Q: What does r²SCAN linear response, Monte Carlo give for LiCoF4 in P21/c?
A: The Néel temperature from linear-response theory is 142 K.
Experiment gives it a Néel temperature of 150 K (by neutron diffraction, on a powder).

Task: estimate the r²SCAN linear response, Monte Carlo result for Sr3Fe2O5 in Immm.
Answer: Néel temperature from linear-response theory 238 K